According to DFT-LDA, a 2D slab of MoPBr (P6_3mc) (number of layers: 1) has a cleavage energy of 0.74 J/m².
At the r²SCAN level, Sc2Ni3Sn2 (R3m) shows a net magnetic moment of 0.00 μB per atom.
At the GGA-PBEsol level, InScN2 (P3m1) shows a density of 5.304 g/cm³, a mean distance to the nearest neighbour of 2.107 Å, a lattice constant a of 3.529 Å, a lattice constant c of 5.450 Å and a mean distance from the Sc site to its 4 nearest neighbours of 2.099 Å.
According to r2SCAN+rVV10, HgPb3 (Pm-3m) has a volume of 28.6 Å³ per atom.
According to r²SCAN, SiC (Pbca) has a volume of 10.8 Å³ per atom. In the lab, SiC (R3m) shows a volume of 10.33 Å³/atom (diffraction).
At the r²SCAN level, SrRhF7 (C2/m) shows a formation energy of -2.43 eV per atom.
At the GGA-PBEsol level, AlBAs2 (P-4m2) (P = 4 GPa) shows a volume of 17.4 Å³ per atom.
According to r²SCAN, EuTiNbO6 (P2_12_12_1) (remark: the magnetic order is undecided) has a largest atomic moment of 5.96 μB, a magnetisation of 0.64 T and a lead of parallel spins over the best other order of 0.0 meV per magnetic atom.
According to r2SCAN+rVV10, Li4UO5 (I4/m) has a formation energy of -2.73 eV per atom. As measured, Li4UO5 (I4/m) has a formation enthalpy of -2639.4 kJ/mol (298.15 K, solution calorimetry).
According to SCAN, Ge3Si2C (P3m1) (-1% (0001) biaxial strain) has a computed band gap of 0.00 eV.
At the GGA-PBEsol level, NiAs-type NiTe (P63/mmc) (remark: without LO-TO splitting) shows a highest zone-center phonon frequency of 215 cm⁻¹.
According to r²SCAN, Hf9Zr4Fe23 (P31m) has a net magnetic moment of 1.16 μB per atom.
According to r2SCAN+rVV10, Rb4AgSnBi2 (Pma2) has a volume of 40.4 Å³ per atom.
At the r2SCAN+D4 level, MgO (Fm-3m) (+3.38% shear strain between [001] and [110]) shows an energy relative to the unstrained cell of 5.231 meV/atom and a shear stress of 5.426 GPa.
At the GGA-PBEsol level, Ga2PAs (P3m1) shows a shear modulus (Hill average) of 47.24 GPa, a Young's modulus (Hill average) of 117.5 GPa, an elastic constant C11 of 145.5 GPa, an elastic constant C12 of 48.48 GPa and an elastic constant C13 of 32.10 GPa.
At the GGA-PBEsol level, Hf4Ni4SnGe3 (P-43m) shows a volume of 16.7 Å³ per atom.
At the r²SCAN level, Zr4IrTe3 (P-6m2) shows a formation energy of -0.91 eV per atom.
At the GGA-PBEsol level, cubic double perovskite Ba2MgWO6 shows a volume of 13.1 Å³ per atom. In experiments on it, the volume is 13.32 Å³/atom (diffraction).
At the r2SCAN+rVV10 level, CsBrCl (I4/mmm) shows a formation energy of -1.57 eV per atom.
According to GW (G₀W₀@PBE), MgAgAs-type ScAuSn (P = 1.5 GPa) has a computed smallest direct gap of 1.726 eV.
According to GGA-PBE, CsYZnTe3 (Cmcm) has a volume of 37.6 Å³ per atom. When it is measured, the volume is 35.46 Å³/atom (153 K, diffraction).
At the GGA-PBEsol level, PmLuO3 (Cm) shows a volume of 13.9 Å³ per atom.
At the GGA-PBEsol level, Au2PdSn (P-6m2) (remark: doubtful) shows a mean distance to the nearest neighbour of 2.723 Å, a lattice constant a of 4.121 Å and a lattice constant c of 5.507 Å.
At the GGA-PBEsol level, NaAgIn4Sn (P4/mmm) shows a logarithmic mean energy of the phonons that couple of 6.1 meV, a London penetration depth without defects of 42 nm, a coherence length without defects of 265 nm, a spread of the superconducting gap over the Fermi surface of 23 % and a product of λ and the phonons' mean square energy of 56 meV².